Within vdW-DF-C09, InGa3Al4As8 in C2 is found to have a theoretical smallest direct gap of 0.879 eV.
Within HSE06, CaO (quicklime) (-2.4% uniaxial strain parallel to [110]) is found to have a theoretical smallest direct gap of 5.660 eV, a total energy per atom referenced to zero strain of 5.074 meV atom⁻¹ and an axial stress under uniaxial loading (tensile positive) of -4.954 GPa. As measured, unstrained CaO (Fm-3m) has a smallest direct gap of 7.08 eV (assigned to Γ though others put the least direct gap at X, at an unstated temperature).
Within HSE06, LaLuS3 in Pnma is found to have a theoretical smallest direct gap of 3.467 eV.
Within PBEsol, ScGaF6 in R-3 is found to have a theoretical smallest direct gap of 6.635 eV.
InGaAl2N4 in R3m (under biaxial strain of -3.6% in the (0001) plane, other dimensions fixed) was studied in HSE06, where its theoretical smallest direct gap equals 2.152 eV.
Within DSH, ScBiO4 in Cmmm (at a pressure of 6 GPa) is found to have a theoretical smallest direct gap of 3.087 eV.
Within WC, MgCdS2 in P-3m1 is found to have a theoretical smallest direct gap of 1.337 eV.
Within PBE0-1/3, Hg3ZnSTe3 in R3m is found to have a theoretical smallest direct gap of 1.053 eV.